DFT results

As2S5 (arsenic(V) sulfide) [C2/c, #15] by r2SCAN+rVV10 -> ⟨V_Bader⟩(As) 19.2 Å3, ⟨V_Bader⟩(S) 27.0 Å3
Tl2AlGaS4 [I-42m, #121] by DFT-HSE06 -> cell volume per atom 25.5 A^3/atom
Y8AsTe4S3 [R-3m, #166] by r2SCAN+rVV10 -> yttrium 4d density of states at the Fermi energy per eV per yttrium atom 0.46, arsenic 4s density of states at the Fermi energy per eV per arsenic atom 0.004, arsenic 4p density of states at the Fermi energy per eV per arsenic atom 0.046, tellurium 5s density of states at the Fermi energy per eV per tellurium atom 0.004, tellurium 5p density of states at the Fermi energy per eV per tellurium atom 0.057, sulfur 3p density of states at the Fermi energy per eV per sulfur atom 0.032
cementite-type Cr3C(011)/hexagonal AlN(11-20) interface, fit 2 by r2SCAN+rVV10 (remark: this method failed a lab check: work of separation) -> ideal work of separation (W_sep) 3.18 J/m^2
Sr2IrAu3Ge4 [P-4m2] by DFT-r2SCAN -> ⟨V_Bader⟩(Sr) 18.3 Å3, ⟨V_Bader⟩(Ir) 24.1 Å3, ⟨V_Bader⟩(Au) 24.9 Å3, ⟨V_Bader⟩(Ge) 18.2 Å3
Cs5AuCl4 [I4/mmm, #139] by DFT-r2SCAN -> minimum optical phonon frequency ω_min at the Γ point (imaginary modes negative) 13.80 cm⁻¹, mean electronic dielectric constant ε∞ 2.597, directionally averaged long-wavelength refractive index 1.612, birefringence n∥ − n⊥ relative to the optic axis -0.034
quartz-type boron arsenate [P3121, #152], C-on-O substitution (CO), 6c lattice site at (0.13, 0.72, 0.29) in reduced coordinates by DFT-HSE06 (remark: further charges may be stable) -> (−/2−) charge transition level above the VBM 5.30 eV, (−/2−) charge transition level below the CBM 1.27 eV
Y3Ru4Ga4 [Immm, #71] by DFT-r2SCAN -> yttrium 4d density of states at the Fermi energy per eV per yttrium atom 0.51, ruthenium 4d density of states at the Fermi energy per eV per ruthenium atom 0.71, gallium 4s density of states at the Fermi energy per eV per gallium atom 0.041, gallium 4p density of states at the Fermi energy per eV per gallium atom 0.34
SrMnGe2 [P21/m] by DFT-r2SCAN (remark: metallic, and in good metals electrons carry most of the heat) -> bulk modulus divided by modulus of rigidity 2.01, longitudinal wave velocity 4.12 km s⁻¹, shear sound velocity 2.25 km s⁻¹, average acoustic velocity 2.51 km s⁻¹, TD 265 K, amorphous limit of the lattice thermal conductivity 0.60 W/m-K
Ba3YSe4 [Cmmm, #65] by r2SCAN+rVV10 -> interband part of Im ε(ω) at a photon energy of 3 eV 0.49, interband part of Im ε(ω) at a photon energy of 5 eV 5.1
Li2CdGeCl6 [R3, #146] by DFT-HSE06 -> calculated smallest direct gap 4.35 eV, bandgap calculated with spin–orbit coupling (SOC) 4.10 eV
Au3Mo/HfSiO4 interface by r2SCAN with HSE06 band edges (remark: a learned potential made the glass; doubtful) -> Schottky barrier height for holes 3.93 eV
Sc6Zr2N [C2/c, #15] by DFT-r2SCAN -> N quadrupolar coupling constant CQ (absolute value) 0.166 MHz, N NQR frequency ν_NQR (highest line) 0.163 MHz
BaSr2Hf6N9 [P-3m1, #164] by r2SCAN, for the best-conducting or the mean polarisation -> lowest plasmon energy for the electric field along the most conductive direction or averaged over directions 1.88 eV
Ni6Sn2B [Fm-3m] by DFT-r2SCAN -> electric field gradient Vzz at Ni -1.23 ×10²¹ V/m², EFG asymmetry parameter η at the Ni site 0.00, Ni quadrupolar coupling constant CQ (absolute value) 4.83 MHz, Ni NQR frequency ν_NQR (highest line) 2.41 MHz, electric field gradient Vzz at Sn 0.00 ×10²¹ V/m², electric field gradient Vzz at B 0.00 ×10²¹ V/m²
Cu2Ge2AsP3 [Pmn21, #31] by DFT-r2SCAN -> theoretical density 4.79 g/cm3, energy relative to competing phases 58 meV/atom, cohesive energy of the solid 3.64 eV/atom, D(EF) 0.35 per eV per atom
KGaSe2 [I4/mcm, #140] by DFT-HSE06 -> minimum optical phonon frequency ω_min at the Γ point (imaginary modes negative) 75.10 cm⁻¹
HfSnO4 [P2/c, #13] by HSEsol -> magnetic moment 0.00 Bohr magnetons per atom
NbIr [P4/mmm] by PBEsol+SOC -> electron–phonon coupling constant λ 0.88, relative contribution of the three lowest phonon branches to λ 70 %, SC transition temperature (Tc) 5.9 K, superconducting critical temperature Tc (anisotropic calculation) 6.4 K, McMillan Tc 6.3 K, Allen-Dynes superconducting critical temperature 6.6 K [experimental value: NbIr (D8b, P42/mnm): superconducting temperature = 7.9 K]
pyrochlore gadolinium stannate by DFT-HSE06 -> calculated band gap 4.59 eV [experimental value: band gap = 4.9 eV (experimental value quoted from Pei et al.)]
Hf2Se3 [C2/m, #12] by DFT-r2SCAN -> color coordinate L* 57, colour parameter a* 12, colour coordinate b* 4, CIELAB chroma C* 13
tetragonal Fe3B [I-4] by DFT-r2SCAN -> largest site-resolved magnetic moment 2.64 Bohr magnetons, net magnetization 2.16 T, modulus of the electron spin polarization P(EF) 33 %, energy advantage of parallel spin alignment over the best alternative arrangement 126 meV per magnetic atom [experimental value: saturation magnetisation = 1.62 T (tetragonal, 298 K)]
LaBiO2Se [P21/m, #11] by DFT-r2SCAN -> calculated smallest direct gap 2.88 eV, bandgap calculated with spin–orbit coupling (SOC) 2.25 eV
CdHgS2 [R3m, #160] by PET-OMat-S (machine-learned potential) -> minimum optical phonon frequency ω_min at the Γ point (imaginary modes negative) 24.18 cm⁻¹